Calculated properties

With DD-r²SCANH, we obtain for monoclinic CsRbAuP (space group No. 11) a calculated largest eigenvalue gap in the neighborhood of the Fermi level of 1.737 eV and a calculated highest occupied to lowest unoccupied eigenvalue gap of 1.737 eV.

With HSE06, we obtain for a nitrogen atom occupying a sulfur lattice site (site 2 of 3) in monoclinic Pb2SSe (space group No. 6) (1 in 6) a calculated largest eigenvalue gap in the neighborhood of the Fermi level of 0.773 eV and a calculated highest occupied to lowest unoccupied eigenvalue gap of 0.000 eV. Experimentally, undoped PbS0.5Se0.5 (alloy, Fm-3m) has a band gap of 0.33 eV (300 K).

With HISS, we obtain for Mn substituting for Ti in ilmenite NiTiO3 (space group R-3) (12.5% Mn) (remark: not the ground state) a calculated largest eigenvalue gap in the neighborhood of the Fermi level of 4.167 eV, a calculated highest occupied to lowest unoccupied eigenvalue gap of 4.167 eV, a total magnetization of the cell of 19 μ_B and a largest on-site spin moment of 2.834 μ_B.

Calculations on orthorhombic SrV3O7 (space group No. 59) with HSE06 (remark: doubtful) yield a calculated largest eigenvalue gap in the neighborhood of the Fermi level of 3.643 eV.